First-principles data

Calculations on LaFeCuAl5 in Imm2 with r2SCAN meta-GGA yield a convex hull distance ΔE_hull of 49 meV atom⁻¹, a cohesion energy of 4.17 eV atom⁻¹, a density of states at the Fermi level of 0.27 per eV per atom, a band value of the electronic specific heat coefficient of 5.04 mJ/(mol K²) and a density ρ of 4.66 g/cm^3. Calculations on SrSiN2 in I-42d, No. 122 with r2SCAN meta-GGA yield a lowest zone-center optical phonon frequency (negative if imaginary) of 143.0 cm^-1, a directionally averaged linear coefficient of thermal expansion (CTE) at 300 K of 7.485 ppm/°C, a Grüneisen parameter at 300 K of 1.444, a Cp at 300 K of 69.28 J/(mol K) and a third-law entropy at 298.15 K of 71.72 J/(mol K). With r2SCAN meta-GGA, we obtain for RbNaHg4 in P6/mmm, No. 191 a convex hull distance ΔE_hull of 0.0 meV atom⁻¹, a cohesion energy of 0.90 eV atom⁻¹, a density of states at the Fermi level of 0.40 per eV per atom, a band value of the electronic specific heat coefficient of 5.64 mJ/(mol K²), a density ρ of 8.24 g/cm^3 and a formation energy with SOC of -0.301 eV atom⁻¹. Calculations on ZrTi2In4 in I4/mmm, No. 139 with r2SCAN meta-GGA yield a convex hull distance ΔE_hull of 70 meV atom⁻¹, a cohesion energy of 3.77 eV atom⁻¹, a density of states at the Fermi level of 0.68 per eV per atom, a band value of the electronic specific heat coefficient of 11.20 mJ/(mol K²) and a density ρ of 7.36 g/cm^3. Calculations on AgCu2Ga in P-6m2, No. 187 with PET-OMAD-S (machine-learned potential) yield a lowest zone-center optical phonon frequency (negative if imaginary) of 69.24 cm^-1, a directionally averaged linear coefficient of thermal expansion (CTE) at 300 K of 19.78 ppm/°C, an α⊥c(300 K) of 16.02 ppm/°C, a linear thermal expansion coefficient parallel to the c axis at 300 K of 27.32 ppm/°C, a Grüneisen parameter at 300 K of 2.463 and a Cp at 300 K of 100.24 J/(mol K). With r2SCAN meta-GGA, we obtain for Na3AuS2 in R-3c, No. 167 a Cv (T = 50 K) of 48.0 J/(mol K), a Cv (T = 100 K) of 97.8 J/(mol K), a Cv (T = 200 K) of 131.4 J/(mol K), a Cv (T = 298 K) of 140.4 J/(mol K), a Cv (T = 600 K) of 147.0 J/(mol K) and a Cv (T = 1000 K) of 148.8 J/(mol K). Calculations on SmAgUO5 in P21/c, No. 14 with PET-OMat, harmonic, at constant volume, on a structure that the potential relaxed and DFT didn't yield a MLIP harmonic CV(298 K) of 168.0 J/(mol K). Calculations on CH3NH3F in R3m, No. 160 with r2SCAN+rVV10 yield a Cv (T = 50 K) of 21.6 J/(mol K), a Cv (T = 100 K) of 45.0 J/(mol K), a Cv (T = 200 K) of 66.6 J/(mol K), a Cv (T = 298 K) of 80.1 J/(mol K), a Cv (T = 600 K) of 121.5 J/(mol K) and a Cv (T = 1000 K) of 160.2 J/(mol K). With PBEsol+DMFT, we obtain for a slab cut parallel to the (010) plane of TaMoSi (approximately 12 Å in thickness, {100}-oriented with respect to the parent tetragonal axes) an electronic specific heat coefficient of 4.569 mJ/(mol K²). With r2SCAN meta-GGA, we obtain for Y2MgPd in P4/mmm a convex hull distance ΔE_hull of 39 meV atom⁻¹, a cohesion energy of 4.01 eV atom⁻¹, a density of states at the Fermi level of 0.58 per eV per atom, a band value of the electronic specific heat coefficient of 5.44 mJ/(mol K²) and a density ρ of 5.24 g/cm^3. Calculations on LaRhAl6 in P4/mmm, No. 123 with r2SCAN meta-GGA yield a convex hull distance ΔE_hull of 17 meV atom⁻¹, a cohesion energy of 4.45 eV atom⁻¹, a density of states at the Fermi level of 0.28 per eV per atom, a band value of the electronic specific heat coefficient of 5.28 mJ/(mol K²) and a density ρ of 4.35 g/cm^3. Calculations on Mg2Ga2Se5 in P-3m1 with r2SCAN+rVV10 yield a Cv (T = 50 K) of 68.4 J/(mol K), a Cv (T = 100 K) of 140.4 J/(mol K), a Cv (T = 200 K) of 195.3 J/(mol K), a Cv (T = 298 K) of 210.6 J/(mol K), a Cv (T = 600 K) of 220.5 J/(mol K) and a Cv (T = 1000 K) of 223.2 J/(mol K). With PBEsol+DMFT, we obtain for ReRhCoSi in F-43m, No. 216 (constrained to the MnRhCoSi lattice) an electronic specific heat coefficient of 25.928 mJ/(mol K²). With r2SCAN meta-GGA, we obtain for DyVO4 in I41/amd a phonon entropy at 50 K of 7.8 J/(mol K), a phonon entropy at 100 K of 31.2 J/(mol K), a phonon entropy at 200 K of 80.4 J/(mol K), a phonon entropy at 298 K of 120.6 J/(mol K), a phonon entropy at 600 K of 207.6 J/(mol K) and a phonon entropy at 1000 K of 279.6 J/(mol K). When it is measured, the standard entropy is 148.3 J/(mol K) (298.15 K, adiabatic calorimetry). With r2SCAN meta-GGA, we obtain for KTe in Pbam, No. 55 a lowest zone-center optical phonon frequency (negative if imaginary) of 28.15 cm^-1, a directionally averaged linear coefficient of thermal expansion (CTE) at 300 K of 38.17 ppm/°C, a Grüneisen parameter at 300 K of 1.648, a Cp at 300 K of 3.116 k_B per atom and a third-law entropy at 298.15 K of 5.875 k_B per atom. Calculations on Ge2SiAs3 in C2/m, No. 12 with r2SCAN+rVV10 yield a phonon entropy at 50 K of 21.6 J/(mol K), a phonon entropy at 100 K of 62.4 J/(mol K), a phonon entropy at 200 K of 133.8 J/(mol K), a phonon entropy at 298 K of 185.4 J/(mol K), a phonon entropy at 600 K of 285.0 J/(mol K) and a phonon entropy at 1000 K of 360.0 J/(mol K).